Computed values

At the DFT (r2SCAN) level, orthorhombic Sr$_2$PbO$_4$ (strontium orthoplumbate) (space group Pbam) shows a volume per atom of 15.7 Å³ per atom. Measurements on it find a volume of 15.47 Å³/atom (diffraction).